DFT results

[RPBE] B11 ZrAg in P4/nmm, at 12 GPa: volume = 18.9 Å³/atom [experimental value: ZrAg (P4/nmm) at ambient pressure: volume 19.85 Å³/atom (diffraction)]